## C10H20N4O4S (space group P-1, triclinic)
r2SCAN+rVV10 results
bulk modulus divided by modulus of rigidity: 2.40
longitudinal speed of sound: 4.80 km s⁻¹
transverse wave speed cT: 2.49 km s⁻¹
average speed of sound: 2.78 km s⁻¹
Debye temperature θD: 408 K
minimum lattice thermal conductivity: 1.3 W/(m K)

## Al2YLaO6 (space group Imm2, orthorhombic), at 3 GPa
LAK results
atomic volume: 10.6 Å³ per atom

## AgBaSF(100) surface (space group P4/nmm, tetragonal), 8.4 Å film
AM05 results
surface electron affinity χ: 2.09 eV

## NpI2Cl5 (space group P-1, triclinic)
r2SCAN+rVV10 results
effective mass of holes in a direction inclined at 6° to [110]: 12 mₑ
effective mass of holes in a direction inclined at 16° to [101]: 40 mₑ

## UOAt (space group P4/nmm, tetragonal)
r2SCAN+rVV10 results
total magnetic moment per atom: 1.00 μ_B/atom

## GaB4As5 (space group I-4, tetragonal)
r2SCAN results
shear elastic modulus: 107 GPa
Young's modulus of elasticity: 249 GPa

## P4mm PbTiO3(100) on R3m InGaZnO4(11-20)
r2SCAN+rVV10 with HSE06 band edges results
valence band offset ΔEv (positive if lower in InGaZnO4): 0.839 eV
conduction band offset ΔEc (positive if lower in InGaZnO4): 0.710 eV

## beta-YF3
r2SCAN results
isotropic average of the static dielectric tensor: 10.7
mean energy ⟨ħω⟩ of the polar phonon modes: 56 meV
average phonon energy: 34 meV
expt.: static permittivity 9.723 (along b, 295 K, polarized infrared reflectance)

## amorphous Ta2O5–HfO2–ZrO2–Al2O3 (26.6 mol% Ta2O5, 35.1 mol% HfO2, 35.1 mol% ZrO2, 3.2 mol% Al2O3)
r2SCAN+rVV10 results
remark: a learned potential made the glass; this method failed its lab check; its conductivities tend to be low
κAF(600 K): 0.990 W/(m K)

## In3Pt2 (space group P-3m1, trigonal), Ir incorporated on the In sublattice (6-fold site), 1 in 18
PBEsol results
density of electronic states g(E) within roughly 0.4 eV on either side of the Fermi level: 0.352 states/eV per atom

## NaLi2AgI4 (space group I-42m), (100) surface, 6.6 Å film
HSE06 results
theoretical band-gap energy: 3.54 eV

## AlBa2O3F (space group P4/nmm, tetragonal)
r2SCAN results
bulk modulus divided by modulus of rigidity: 2.09
longitudinal speed of sound: 5.25 km s⁻¹
transverse wave speed cT: 2.84 km s⁻¹
average speed of sound: 3.17 km s⁻¹
Debye temperature θD: 382 K
minimum lattice thermal conductivity: 1.0 W/(m K)

## Ni8Zn7CuO16 (space group C2/m, monoclinic)
r2SCAN+U results
maximum atomic magnetic moment μ_max: 1.69 Bohr magnetons
net magnetization: 0.00 T

## Pu2PaF11 (space group Ibam, orthorhombic)
r2SCAN+U results
dNN(Pa–F): 2.22 Å
dNN(Pu–F): 2.24 Å

## PbNa4O4 (space group P-1, triclinic)
r2SCAN results
bulk modulus B0: 50 GPa

## RaSiO3 (space group Pnma, orthorhombic)
DD-r2SCANH with spin-orbit coupling results
lowest direct band-to-band transition energy minus band gap in DD-r2SCANH: 0.00 eV

## ZrCu2Te3 (space group C2/m, monoclinic), at 8 GPa
r2SCAN results
remark: without LO-TO splitting
highest optical phonon frequency at Γ: 261 cm^-1

## Pb4SSeTe2 (space group R3m), at 3 GPa
r2SCAN results
lowest zone-centre optic mode frequency (negative when imaginary): 38.15 cm^-1

## Ba4P2S (space group I41/amd, tetragonal), neutral Ba vacancy, 28-atom cell
MVS results
total magnetic moment per cell: 1.986 Bohr magnetons

## RuFeBaO6 (space group P312, trigonal)
r2SCAN+U results
Ba 5d PDOS at EF (states/eV/Ba atom): 0.013
Fe 3d PDOS at EF (states/eV/Fe atom): 0.20
Ru 4d PDOS at EF (states/eV/Ru atom): 0.19
O 2p PDOS at EF (states/eV/O atom): 0.16

## FeCaTeO6 (space group P312, trigonal)
r2SCAN+U results
remark: Force constants that were fitted to randomly displaced supercells do give a clearly imaginary mode, which these waves may have missed
single-axis rms displacement u_rms (Ca, 298 K): 0.087 Å
single-axis rms displacement u_rms (Fe, 298 K): 0.073 Å
single-axis rms displacement u_rms (Te, 298 K): 0.068 Å
single-axis rms displacement u_rms (O, 298 K): 0.088 Å

## Au2Ca2SbAs (space group P3m1, trigonal)
HSE06 results
theoretical E_gap with SO coupling: 0.00 eV

## Gd2RuB6 (space group Pbam)
r2SCAN results
plasma frequency: 1.51 eV
Fermi-surface rms average of vF: 3.78 ×10⁵ m/s
resistivity–mean free path product (ρλ): 88.2 ×10⁻¹⁶ Ω m²
smallest intraband plasma frequency: 1.15 eV
maximum plasma frequency: 1.74 eV
ρλ product along the best axis: 70.1 ×10⁻¹⁶ Ω m²

## InSiSe3 (space group P-31m, trigonal), In vacancy
r2SCAN+rVV10 with HSE06 band edges results
remark: further charges may be stable
E(-3/-2) - E_VBM: 1.33 eV
E_CBM - E(-3/-2): 0.31 eV

## AuSr2Si2 (space group C2/m, monoclinic)
r2SCAN results
Fermi-level DOS including spin-orbit effects: 0.42 per eV per atom

## RhNa2RbH6 (space group P-3m1, trigonal)
r2SCAN shifted to the HSE06 gap results
refractive index perpendicular to the c axis at 589 nm: 1.74
c-axis refractive index at 589 nm: 1.76

## Re3B (space group Cmcm, orthorhombic)
r2SCAN results
ρ × λ (worst axis): 16.5 ×10⁻¹⁶ Ω m²

## AlGaIn2As4 (space group P3m1, trigonal), on the lattice of In2GaAlP4
r2SCAN results
lowest zone-centre optic mode frequency (negative when imaginary): 26.96 cm^-1

## Pb2VF8 (space group C2/m)
r2SCAN+U results
magnitude of the V spin magnetic moment with spin-orbit coupling: 0.77 Bohr magnetons

## Al3AcEuO7 (space group P21, monoclinic)
HSE06 results
theoretical band-gap energy: 1.95 eV

## Ga2In2Sr3 (space group C2/m, monoclinic)
r2SCAN results
g(EF): 0.36 per eV per atom

## Sn3Rh4Y (space group R-3m, rhombohedral)
r2SCAN results
Y-site Vzz: -3.45 ×10²¹ V/m²
asymmetry parameter η of the Y EFG tensor: 0.00